When orthorhombic La4O4S3 (#38) is calculated with HSE, the calculated direct gap Eg^dir is 3.39 eV and the calculated electronic band gap Eg with SOC included is 3.39 eV.

When orthorhombic RaCeO3 (#74) is calculated with HSE, the calculated direct gap Eg^dir is 4.09 eV, the calculated electronic band gap Eg with SOC included is 3.76 eV and the calculated min. direct gap (incl. SOC) is 3.76 eV.

We ran GW (G0W0@HSE06) on triclinic CaVO3 (#2) and found that its calculated direct gap Eg^dir is 1.54 eV, its calculated electronic band gap Eg with SOC included is 1.47 eV, its QP renormalization factor Z_VBM is 0.73 and its Z(CBM) is 0.74.

We ran HSE on monoclinic InTeS (#14) and found that its calculated direct gap Eg^dir is 1.04 eV, its calculated electronic band gap Eg with SOC included is 0.48 eV and its calculated min. direct gap (incl. SOC) is 1.03 eV.

We ran r2SCAN+U on trigonal PaPuMoO6 (#163) and found that its calculated direct gap Eg^dir is 0.98 eV and its calculated electronic band gap Eg with SOC included is 1.12 eV.

When NaLuF4 (I41/amd) is calculated with r²SCAN, the calculated direct gap Eg^dir is 7.08 eV.

When monoclinic CsRb2GdF6 (#12) is calculated with HSE, the calculated direct gap Eg^dir is 7.66 eV.

When orthorhombic PbGeO4 (#60) is calculated with HSE, the calculated direct gap Eg^dir is 1.35 eV.

We ran HSE on trigonal Rb3LuSb2O6 (#164) and found that its calculated direct gap Eg^dir is 4.11 eV, its calculated electronic band gap Eg with SOC included is 3.72 eV and its calculated min. direct gap (incl. SOC) is 4.05 eV.

When K2BeSnCl6 (R3) is calculated with HSE, the calculated direct gap Eg^dir is 5.10 eV, the calculated electronic band gap Eg with SOC included is 4.95 eV and the calculated min. direct gap (incl. SOC) is 5.04 eV.

We ran HSE on monoclinic KLaSiSe4 (#4) and found that its calculated direct gap Eg^dir is 3.13 eV and its calculated electronic band gap Eg with SOC included is 2.94 eV.

When monoclinic HgSnCl4 (#15) is calculated with HSE, the calculated direct gap Eg^dir is 3.51 eV, the calculated electronic band gap Eg with SOC included is 3.41 eV and the calculated min. direct gap (incl. SOC) is 3.50 eV.

When orthorhombic Ca3GaAs3 (#62) is calculated with HSE, the calculated direct gap Eg^dir is 1.01 eV and the calculated electronic band gap Eg with SOC included is 0.93 eV.

We ran HISS on hexagonal In2BP3O12 (#176) (r²SCAN-relaxed geometry) and found that its calculated direct gap Eg^dir is 7.19 eV.

When brannerite-type MnV2O6 (C2/m) is calculated with GW (G0W0@r2SCAN), the calculated direct gap Eg^dir is 2.05 eV, the calculated electronic band gap Eg with SOC included is 1.91 eV, the energy separation between the spin-up and spin-down valence band maxima is 2.21 eV, the CBM splitting between the two spin channels is 0.12 eV, the QP renormalization factor Z_VBM is 0.68 and the Z(CBM) is 0.69. Experiment gives it a smallest direct gap of 1.44 eV (powder, diffuse reflectance) and a band gap of 1.31 eV (powder, diffuse reflectance).

We ran RPBE on Ba4Ga4SnSe12 (P-421c) and found that its calculated direct gap Eg^dir is 1.37 eV. As measured, it has a band gap of 2.16 eV (tetragonal).